Simulation summary

We ran r2SCAN on HfZr₃Sn₂N₂ (P3m1) and found that its energy above hull is 92 meV/atom, its cohesive energy is 6.13 eV/atom, its states at Fermi level is 0.42 per eV per atom, its unenhanced Sommerfeld coefficient is 7.84 mJ/(mol K²), its density is 8.70 g/cm³ and its formation energy with spin-orbit coupling is -1.191 eV/atom.
We ran r2SCAN on Co₃Rh (Pm3̄m) and found that its energy above hull is 18 meV/atom, its cohesive energy is 4.90 eV/atom, its states at Fermi level is 0.81 per eV per atom, its unenhanced Sommerfeld coefficient is 7.64 mJ/(mol K²) and its density is 9.76 g/cm³.
When Ta₅Ga₂Sn (I4/mcm) is calculated with r2SCAN, the energy above hull is 12 meV/atom, the cohesive energy is 6.33 eV/atom, the states at Fermi level is 0.44 per eV per atom, the unenhanced Sommerfeld coefficient is 8.24 mJ/(mol K²), the density is 13.87 g/cm³ and the formation energy with spin-orbit coupling is -0.256 eV/atom.
We ran r2SCAN on Sc₂Pt₄GaSi₃ (P4̄m2) and found that its energy above hull is 70 meV/atom, its cohesive energy is 5.77 eV/atom, its states at Fermi level is 0.50 per eV per atom, its unenhanced Sommerfeld coefficient is 11.8 mJ/(mol K²), its density is 10.37 g/cm³ and its formation energy with spin-orbit coupling is -1.000 eV/atom.
Experiment gives La2Sb (I4/mmm) a density of 6.87 g/cm³ (298 K, X-ray density) and a formation enthalpy of -293.8 kJ/mol, or -1.015 eV/atom (300 K, direct-reaction isoperibol calorimetry). We ran r2SCAN+rVV10 on La₂Sb (I4/mmm) and found that its energy above hull is 0.0 meV/atom, its cohesive energy is 4.84 eV/atom, its states at Fermi level is 0.90 per eV per atom, its unenhanced Sommerfeld coefficient is 6.39 mJ/(mol K²), its density is 6.81 g/cm³ and its formation energy with spin-orbit coupling is -1.093 eV/atom.
We ran r2SCAN on Ba₂Pd₃ZnGe₄ (P4̄m2) and found that its energy above hull is 61 meV/atom, its cohesive energy is 3.94 eV/atom, its states at Fermi level is 0.49 per eV per atom, its unenhanced Sommerfeld coefficient is 11.6 mJ/(mol K²) and its density is 7.45 g/cm³.
We ran r2SCAN on HfTiAu6 (C2/m) and found that its energy above hull is 78 meV/atom, its cohesive energy is 4.32 eV/atom, its states at Fermi level is 0.44 per eV per atom, its unenhanced Sommerfeld coefficient is 8.32 mJ/(mol K²), its density is 16.66 g/cm³ and its formation energy with spin-orbit coupling is -0.404 eV/atom.
We ran r2SCAN on Hf2NbAl (P4/mmm) and found that its energy above hull is 58 meV/atom, its cohesive energy is 5.90 eV/atom, its states at Fermi level is 0.90 per eV per atom, its unenhanced Sommerfeld coefficient is 8.48 mJ/(mol K²), its density is 10.17 g/cm³ and its formation energy with spin-orbit coupling is -0.216 eV/atom.
When MoCoP₂ (Pnma) is calculated with r2SCAN, the energy above hull is 32 meV/atom, the cohesive energy is 4.87 eV/atom, the states at Fermi level is 0.24 per eV per atom, the unenhanced Sommerfeld coefficient is 2.28 mJ/(mol K²) and the density is 7.08 g/cm³.
When Ti₉ZnGa₂ (P4/mmm) is calculated with r2SCAN, the energy above hull is 10 meV/atom, the cohesive energy is 4.37 eV/atom, the states at Fermi level is 0.88 per eV per atom, the unenhanced Sommerfeld coefficient is 24.8 mJ/(mol K²) and the density is 5.44 g/cm³.
We ran r2SCAN on SrMg₂Al (Cmcm) and found that its energy above hull is 25 meV/atom, its cohesive energy is 2.34 eV/atom, its states at Fermi level is 0.47 per eV per atom, its unenhanced Sommerfeld coefficient is 4.48 mJ/(mol K²) and its density is 2.46 g/cm³.
We ran r2SCAN+rVV10 on La₄Sb₃S (P2/c) and found that its energy above hull is 29 meV/atom, its cohesive energy is 5.27 eV/atom, its states at Fermi level is 0.30 per eV per atom, its unenhanced Sommerfeld coefficient is 5.60 mJ/(mol K²), its density is 6.10 g/cm³ and its formation energy with spin-orbit coupling is -1.730 eV/atom.
We ran r2SCAN on SrNiPN (P4/nmm) and found that its energy above hull is 0.0 meV/atom, its cohesive energy is 4.69 eV/atom, its states at Fermi level is 0.39 per eV per atom, its unenhanced Sommerfeld coefficient is 3.68 mJ/(mol K²) and its density is 5.34 g/cm³.
When TiV6W5 (Immm) is calculated with r2SCAN, the energy above hull is 17 meV/atom, the cohesive energy is 6.10 eV/atom, the states at Fermi level is 0.95 per eV per atom, the unenhanced Sommerfeld coefficient is 26.8 mJ/(mol K²), the density is 12.14 g/cm³ and the formation energy with spin-orbit coupling is -0.044 eV/atom.
We ran r2SCAN on LiCu2Al (P4/mmm) and found that its energy above hull is 19 meV/atom, its cohesive energy is 3.43 eV/atom, its states at Fermi level is 0.26 per eV per atom, its unenhanced Sommerfeld coefficient is 2.40 mJ/(mol K²) and its density is 5.38 g/cm³.
When Sr2MnPtO6 (I4/m) is calculated with r2SCAN+U, the energy above hull is 68 meV/atom, the states at Fermi level is 0.29 per eV per atom, the unenhanced Sommerfeld coefficient is 6.8 mJ/(mol K²), the density is 7.31 g/cm³ and the formation energy with spin-orbit coupling is -2.128 eV/atom.
We ran r2SCAN on Ca₂InSn₅ (Pbam) and found that its energy above hull is 49 meV/atom, its cohesive energy is 3.23 eV/atom, its states at Fermi level is 0.45 per eV per atom, its unenhanced Sommerfeld coefficient is 8.56 mJ/(mol K²), its density is 6.18 g/cm³ and its formation energy with spin-orbit coupling is -0.370 eV/atom.
When Ca2Zn6In (P-3m1) is calculated with r2SCAN, the energy above hull is 56 meV/atom, the cohesive energy is 1.99 eV/atom, the states at Fermi level is 0.32 per eV per atom, the unenhanced Sommerfeld coefficient is 6.75 mJ/(mol K²) and the density is 5.60 g/cm³.
We ran r2SCAN+rVV10 on Dy₂Y₂BICl₄ (C2/m) (remark: 4f levels left out) and found that its energy above hull is 18 meV/atom, its states at Fermi level is 0.37 per eV per atom, its unenhanced Sommerfeld coefficient is 8.7 mJ/(mol K²), its density is 4.94 g/cm³ and its formation energy with spin-orbit coupling is -1.860 eV/atom.
We ran r2SCAN+rVV10 on Cu3Pd3Te8 (R-3m) and found that its energy above hull is 64 meV/atom, its cohesive energy is 3.46 eV/atom, its states at Fermi level is 0.66 per eV per atom, its unenhanced Sommerfeld coefficient is 21.8 mJ/(mol K²), its density is 7.47 g/cm³ and its formation energy with spin-orbit coupling is -0.186 eV/atom.
We ran r2SCAN on Sr₂Mg₇ (R3̄m) and found that its energy above hull is 14 meV/atom, its cohesive energy is 1.80 eV/atom, its states at Fermi level is 0.55 per eV per atom, its unenhanced Sommerfeld coefficient is 11.61 mJ/(mol K²) and its density is 2.19 g/cm³.
When TiAu₂Zn (Fm3̄m) is calculated with r2SCAN, the energy above hull is 18 meV/atom, the cohesive energy is 3.63 eV/atom, the states at Fermi level is 0.51 per eV per atom, the unenhanced Sommerfeld coefficient is 4.80 mJ/(mol K²), the density is 12.99 g/cm³ and the formation energy with spin-orbit coupling is -0.404 eV/atom.
We ran r2SCAN+rVV10 on IrV₂Se₆ (P1̄) and found that its energy above hull is 40 meV/atom, its cohesive energy is 4.42 eV/atom, its states at Fermi level is 0.27 per eV per atom, its unenhanced Sommerfeld coefficient is 5.67 mJ/(mol K²), its density is 6.80 g/cm³ and its formation energy with spin-orbit coupling is -0.678 eV/atom.
We ran r2SCAN on Pt4Ga3Ge (Pm) and found that its energy above hull is 1 meV/atom, its cohesive energy is 5.05 eV/atom, its states at Fermi level is 0.31 per eV per atom, its unenhanced Sommerfeld coefficient is 5.84 mJ/(mol K²), its density is 13.52 g/cm³ and its formation energy with spin-orbit coupling is -0.628 eV/atom.